Computed values

[PBEsol] orthorhombic Al4Cu2Ir [No. 65]: D(E) averaged from about 0.2 eV below to about 0.2 eV above EF = 0.245 states/eV per atom, shear modulus (VRH average) = 90.50 GPa, aggregate Young's modulus Y (VRH) = 225.3 GPa, ν_VRH = 0.245, polycrystalline P-wave velocity = 6.139 km s⁻¹, transverse elastic wave velocity in the polycrystal = 3.569 km s⁻¹
[r2SCAN] Cu2(PO4)(OH) [P21/c], at 300 K: κL along a in a single 100 nm grain = 1.1 W/mK, grain-interior phonon thermal conductivity parallel to c at 100 nm grain size = 1.3 W/mK
[r2SCAN] cubic SnAgPd2 [No. 225]: imaginary part of the interband dielectric function at 0.5 eV = 25, imaginary part of the interband dielectric function at 0.75 eV = 6.6, imaginary part of the interband dielectric function at 1 eV = 2.9, imaginary part of the interband dielectric function at 1.25 eV = 1.7, imaginary part of the interband dielectric function at 1.5 eV = 1.2, imaginary part of the interband dielectric function at 2 eV = 4.5
[r2SCAN+U] monoclinic CuRb3O2 [No. 14]: cell volume per atom = 24 Å3/atom [measured: volume 23.79 Å³/atom (diffraction)]
[r2SCAN + SOC] tetragonal Pt4Zr3Sb4 [No. 121], negative charge carriers (e⁻) (remark: The undoped crystal's own electrons and holes change the coefficient by 10 μV/K or more up to 10¹⁸ per cm³ at 900 K, and the second set's often at heavier doping and lower temperature too. Those values hang on the gap, and on giving electrons and holes the same relaxation time. HSE06 gives these bands a gap of 1.31 eV): Seebeck coefficient (1e+18 cm⁻³ doping, 300 K) = -484 μV K⁻¹, Seebeck coefficient (1e+19 cm⁻³ doping, 300 K) = -291 μV K⁻¹, Seebeck coefficient (1e+20 cm⁻³ doping, 300 K) = -141 μV K⁻¹, Seebeck coefficient (1e+21 cm⁻³ doping, 300 K) = -65 μV K⁻¹
[r2SCAN] rhombohedral CaSr8Ba4 [No. 166]: calculated electronic band gap = 0.0 eV
[SevenNet-0 (machine-learned potential)] tetragonal Sn2Ni2Sr [No. 139]: cell volume per atom = 22 Å3/atom
[r2SCAN] Sc0.25Gd1.75O3 [No. 206], random solid solution: cell volume per atom = 15 Å3/atom
[HSE06] orthorhombic AlIrO4(100) surface [No. 65], d_slab = 9.3 Å: electron work function = 7.7 eV
[HSE06] BaTh(PO4)2 [C2]: calculated electronic band gap = 7.2 eV
[r2SCAN] orthorhombic Pd5IrZr6 [No. 71]: formation energy from the elements = -0.7 eV/atom
[r2SCAN] HfRhSi2 [Cmcm]: g(EF) = 0.47 per eV per atom
[r2SCAN] CaScSn [P4/nmm]: formation energy from the elements = -0.7 eV/atom
[r2SCAN+U+rVV10] Tl3Mn2GeCl9 [P-3m1]: magnitude of the Mn spin magnetic moment with spin-orbit coupling = 4.42 μB
[r2SCAN] monoclinic Y2GeO5 [No. 14], calculated at 600 K: upper cut-off frequency enclosing 50% of the integrated spectral thermal conductivity κ(ω) for 100 nm grains = 68 1/cm, upper cut-off frequency enclosing 90% of the integrated spectral thermal conductivity κ(ω) for 100 nm grains = 217 1/cm
[HSE06 + SOC] AlAs0.9375Sb0.0625–Al0.75Ga0.25As heterointerface on GaAs(001): Ec(Al0.75Ga0.25As) - Ec(AlAs0.9375Sb0.0625) = 0.164 eV, Ev(AlAs0.9375Sb0.0625) - Ev(Al0.75Ga0.25As) = 0.019 eV, calculated Eg(AlAs0.9375Sb0.0625) = 1.778 eV, calculated Eg(Al0.75Ga0.25As) = 1.961 eV
[r2SCAN] hexagonal BiFr3F8 [No. 186]: hull distance = 0.0 meV atom⁻¹, mass density = 6.46 g/cm^3, E_form (SOC) = -2.540 eV/atom
[r2SCAN and HSE06] tetragonal Zn4Gd8Ba5O21 [No. 87]: high-frequency relative permittivity = 4.06, phonon contribution to the static permittivity = 16.4, refractive index n = 2.01, birefringence = 0.006, sub-bandgap reflectance = 0.113, electronic dipole polarizability = 67.1 Å³ per formula unit
[r2SCAN] orthorhombic Pd4Y3Si4 [No. 71]: Y 4d PDOS at EF (states/eV/Y atom) = 0.76, Pd 4d PDOS at EF (states/eV/Pd atom) = 0.29, Si 3p PDOS at EF (states/eV/Si atom) = 0.47
[r2SCAN + SOC] tetragonal Au12Ag3Cr [No. 123]: spin magnetization = 0.18 T
[r2SCAN] orthorhombic InAuY2 [No. 38]: spectral width of the hyperbolic regime = 0.26 eV, absorptive part ε2 of the interband dielectric function averaged from 800 to 2500 nm = 31
[r2SCAN + SOC] orthorhombic Ga4Ru3Y2 [No. 69]: MAE density = 0.95 MJ/m³, E_MCA = 0.32 meV per magnetic atom
[r2SCAN+SOC] rhombohedral Zn4CdSe4Te(11-20) surface [No. 160], d_slab = 6.1 Å (remark: doubtful: it includes the strain energy of another functional's geometry): surface energy σ = 0.3 J/m2
[r2SCAN] Ru0.5Rh0.5Al [Pm-3m], random alloy: cell volume per atom = 13 Å3/atom
[r2SCAN+U] monoclinic AlFeCu2O4 [No. 13]: largest atom-resolved magnetic moment = 3.99 μB, saturation magnetisation μ_0M_s = 0.00 T, energetic preference for ferromagnetism over the lowest-lying alternative ordering = -9 meV per magnetic atom
[PBEsol] orthorhombic Sn2AlGaFe4 [No. 47]: polycrystalline P-wave velocity = 5.933 km s⁻¹, transverse elastic wave velocity in the polycrystal = 3.315 km s⁻¹, Debye temperature from elastic constants = 466.4 K
[r2SCAN] MgInAlS4 [I-4], at 300 K: frequency at 50% cumulative lattice thermal conductivity = 39 1/cm, frequency at 90% cumulative lattice thermal conductivity = 71 1/cm
[HSE06] orthorhombic ZnCaSrSbAs(130) surface [No. 36], Ca-terminated, with Zn beneath, from the bulk band edges: surface IP = 3.3 eV
[r2SCAN+rVV10] monoclinic NpCeBr6 [No. 12]: electron effective mass along [101] = 3.9 m0, electron effective mass along [10−1] = 32 m0
[r2SCAN+rVV10] monoclinic Bi5In5Ca2 [No. 12]: formation energy from the elements = -0.2 eV/atom
[HSE06] monoclinic CuY4O7 [No. 12]: largest unsigned sphere-projected magnetic moment among copper sites = 0.65 μB
[r2SCAN] orthorhombic ordered Sr0.5Ca1.5Pt [No. 26]: C_abs/V of a small sphere in water (400–700 nm) = 35 μm²/μm³, C_abs/V of a small sphere in water (700–1350 nm) = 5.0 μm²/μm³